formula; space group; system; theory; remark; result; expt.
Fe4 Ga3 Ge1 Ru8; R3̄m; -; r2SCAN; -; "hull distance 0.0 meV/atom; energy of cohesion 5.32 eV/atom; electronic DOS g(E_F) 0.53 per eV per atom; bare Sommerfeld coefficient 19.8 mJ/(mol K²); mass density 10.34 g/cm^3"; -
TaPtGa; P63/mmc; -; r2SCAN; -; "hull distance 131 meV/atom; energy of cohesion 6.05 eV/atom; electronic DOS g(E_F) 0.62 per eV per atom; bare Sommerfeld coefficient 4.35 mJ/(mol K²); mass density 15.69 g/cm^3; heat of formation with spin-orbit effects included -0.554 eV/atom"; -
Ba2 Ca1 Cu4 O8; Cmmm; -; r2SCAN; -; "hull distance 30 meV/atom; energy of cohesion 4.65 eV/atom; electronic DOS g(E_F) 0.23 per eV per atom; bare Sommerfeld coefficient 8.1 mJ/(mol K²); mass density 5.76 g/cm^3"; -
Hg1 Pb4 Se5; I4/mmm; -; r²SCAN+rVV10; -; "hull distance 44 meV/atom; energy of cohesion 3.21 eV/atom; electronic DOS g(E_F) 0.03 per eV per atom; bare Sommerfeld coefficient 0.8 mJ/(mol K²); mass density 8.46 g/cm^3; heat of formation with spin-orbit effects included -0.459 eV/atom"; -
C26H20CoN10S2; C2/m; -; r²SCAN+rVV10; -; "vibrational entropy at 50 K 83 J/(mol K); vibrational entropy at 100 K 206 J/(mol K); vibrational entropy at 200 K 425 J/(mol K); vibrational entropy at 298 K 620 J/(mol K); vibrational entropy at 600 K 1145 J/(mol K); vibrational entropy at 1000 K 1687 J/(mol K)"; -
NaTl2Cu2F7; I4/mmm; -; r2SCAN; -; "hull distance 51 meV/atom; energy of cohesion 3.63 eV/atom; electronic DOS g(E_F) 0.15 per eV per atom; bare Sommerfeld coefficient 4.2 mJ/(mol K²); mass density 6.49 g/cm^3; heat of formation with spin-orbit effects included -2.003 eV/atom"; -
ThCu2In; P63/mmc; -; r2SCAN; -; "hull distance 12 meV/atom; energy of cohesion 4.34 eV/atom; electronic DOS g(E_F) 0.58 per eV per atom; bare Sommerfeld coefficient 5.44 mJ/(mol K²); mass density 9.88 g/cm^3; heat of formation with spin-orbit effects included -0.316 eV/atom"; -
Pd4 Sb1; Cmmm; -; r2SCAN; -; "hull distance 71 meV/atom; energy of cohesion 4.08 eV/atom; electronic DOS g(E_F) 0.44 per eV per atom; bare Sommerfeld coefficient 5.20 mJ/(mol K²); mass density 10.42 g/cm^3; heat of formation with spin-orbit effects included -0.282 eV/atom"; -
Ru1 Si2 Y1 Zn1; I4̄m2; -; PBEsol+DMFT; -; Sommerfeld parameter γ 9.855 mJ/(mol K²); -
Al1 Cu3 Ni1; R3m; (112̄0) facet, d_slab = 5.2 Å; PBEsol+DMFT; -; Sommerfeld parameter γ 12.445 mJ/(mol K²); -
Cu2 Hg1 S4 Si1; I4̄2m; -; PET-OMAD-S (machine-learned potential); -; "lowest Γ-point phonon frequency excluding acoustic modes (imaginary reported as negative) 42.85 cm⁻¹; mean linear thermal expansivity at 300 K 7.026 ppm/K; Grüneisen coefficient at a temperature of 300 K 0.869; C_p(300 K) 178.56 J/(mol K); standard entropy at 298.15 K 256.16 J/(mol K)"; -
Au2 Cu1 Zn8; C2/m; -; r2SCAN; -; "hull distance 51 meV/atom; energy of cohesion 2.16 eV/atom; electronic DOS g(E_F) 0.25 per eV per atom; bare Sommerfeld coefficient 6.5 mJ/(mol K²); mass density 9.79 g/cm^3; heat of formation with spin-orbit effects included -0.120 eV/atom"; -
Y2ScGa6; P6/mmm; -; r2SCAN; -; "hull distance 28 meV/atom; energy of cohesion 3.95 eV/atom; electronic DOS g(E_F) 0.38 per eV per atom; bare Sommerfeld coefficient 8.01 mJ/(mol K²); mass density 5.89 g/cm^3"; -
C7H7NO6Zn; C2/c; -; r²SCAN+rVV10; -; "vibrational entropy at 50 K 22 J/(mol K); vibrational entropy at 100 K 73 J/(mol K); vibrational entropy at 200 K 172 J/(mol K); vibrational entropy at 298 K 257 J/(mol K); vibrational entropy at 600 K 471 J/(mol K); vibrational entropy at 1000 K 680 J/(mol K)"; -
Cr2SnPoO8; Cmmm; -; r²SCAN+U; -; "hull distance 116 meV/atom; electronic DOS g(E_F) 0.26 per eV per atom; bare Sommerfeld coefficient 7.4 mJ/(mol K²); mass density 6.79 g/cm^3; heat of formation with spin-orbit effects included -1.649 eV/atom"; -
PtIn₂ with 2 of 7 Pt atoms replaced by Au and 1 of 14 In atoms by Sn; -; -; r2SCAN; -; "relative formation volume -2.42 %; Δ_fH -0.529 eV/atom; E(compound) − E(competing phases) -0.011 eV/atom"; -
RhPt5; P4/mmm; -; PBEsol+DMFT; -; Sommerfeld parameter γ 30.324 mJ/(mol K²); -
Mg2 Rh3 Ti1; Cmmm; -; r2SCAN; -; "hull distance 0.0 meV/atom; energy of cohesion 4.83 eV/atom; electronic DOS g(E_F) 0.32 per eV per atom; bare Sommerfeld coefficient 4.50 mJ/(mol K²); mass density 7.67 g/cm^3"; -
Cs2SO4; Pnma; -; r2SCAN; -; "vibrational entropy at 50 K 42.0 J/(mol K); vibrational entropy at 100 K 95.2 J/(mol K); vibrational entropy at 200 K 163.8 J/(mol K); vibrational entropy at 298 K 211.4 J/(mol K); vibrational entropy at 600 K 311.5 J/(mol K); vibrational entropy at 1000 K 394.1 J/(mol K)"; standard entropy 211.9 J/(mol K) (298.15 K, evaluated compilation)
Ir4 Mn1; C2/m; at a pressure of 8 GPa; PBEsol+DMFT; -; Sommerfeld parameter γ 29.150 mJ/(mol K²); -
Ag2 Fe1 O4 Sc1; P3̄m1; -; r²SCAN+U; -; "vibrational entropy at 50 K 20.0 J/(mol K); vibrational entropy at 100 K 57.6 J/(mol K); vibrational entropy at 200 K 128.8 J/(mol K); vibrational entropy at 298 K 188.0 J/(mol K); vibrational entropy at 600 K 312.0 J/(mol K); vibrational entropy at 1000 K 410.4 J/(mol K)"; -
a-Si₁₄.₁Al₁₀.₉Hf₁₀.₂O₆₄.₉; -; -; r²SCAN+rVV10; a learned potential made the glass; "vibrational entropy at 300 K 1.90 k_B per atom; E_ZPE 89.5 meV/atom"; -
Hf1 Ni1 Rh1 Sn1; F4̄3m; -; PBEsol+DMFT; -; Sommerfeld parameter γ 6.964 mJ/(mol K²); -
Ag1 La2 Sc1; Imm2; -; r2SCAN; -; "hull distance 56 meV/atom; energy of cohesion 3.78 eV/atom; electronic DOS g(E_F) 1.23 per eV per atom; bare Sommerfeld coefficient 11.60 mJ/(mol K²); mass density 6.14 g/cm^3"; -
Mg1 Ni1 Pt2; Cmmm; strained +2.25% in shear between [010] and [100]; PBEsol+DMFT; -; Sommerfeld parameter γ 16.360 mJ/(mol K²); -
In2 O5 Sn2; P2₁/c; -; PET-MAD, harmonic, on a structure that the potential relaxed and DFT didn't; -; "edge ratio ν_high/ν_low of the lowest-lying vibrational band gap predicted by an ML potential (1 for a gapless spectrum) 1; zero-point energy from a machine-learned potential 53.5 meV/atom; S_vib (298 K, MLIP) 222.3 J/(mol K)"; -
Al2 Cr1 S4; P1̄; -; r2SCAN; -; "vibrational entropy at 50 K 11.9 J/(mol K); vibrational entropy at 100 K 43.4 J/(mol K); vibrational entropy at 200 K 114.8 J/(mol K); vibrational entropy at 298 K 171.5 J/(mol K); vibrational entropy at 600 K 284.9 J/(mol K); vibrational entropy at 1000 K 372.4 J/(mol K)"; -
Si2 Sn1 Ti5; I4/mcm; -; r2SCAN; -; "hull distance 34 meV/atom; energy of cohesion 5.15 eV/atom; electronic DOS g(E_F) 0.76 per eV per atom; bare Sommerfeld coefficient 14.24 mJ/(mol K²); mass density 5.17 g/cm^3; heat of formation with spin-orbit effects included -0.646 eV/atom"; -
Ba2NiRuO6; Fm-3m; -; r²SCAN+U; -; "hull distance 21 meV/atom; electronic DOS g(E_F) 0.68 per eV per atom; bare Sommerfeld coefficient 16.1 mJ/(mol K²); mass density 6.82 g/cm^3"; -
Ir5 Sc4 Ti1; P4/mmm; -; PBEsol+DMFT; -; Sommerfeld parameter γ 9.78 mJ/(mol K²); -
La1 Zn3; Cmcm; -; r2SCAN; -; "hull distance 21 meV/atom; energy of cohesion 2.45 eV/atom; electronic DOS g(E_F) 0.82 per eV per atom; bare Sommerfeld coefficient 7.72 mJ/(mol K²); mass density 6.93 g/cm^3"; -
Zr4C2Bi; R-3m; -; r2SCAN; -; "hull distance 95 meV/atom; energy of cohesion 6.46 eV/atom; electronic DOS g(E_F) 0.43 per eV per atom; bare Sommerfeld coefficient 7.14 mJ/(mol K²); mass density 7.75 g/cm^3; heat of formation with spin-orbit effects included -0.698 eV/atom"; -